r2SCAN predicts that FeCu (space group P4/mmm) has a formation energy of 0.13 eV per atom. As measured, FeCu (alloy, Fm-3m) has a formation enthalpy of 25.99 kJ/mol (DSC heat of decomposition into Fe and Cu).
r2SCAN+rVV10 gives CmOI (space group P4/nmm) a splitting between the top valence band and the next same-spin band of 0.00 eV.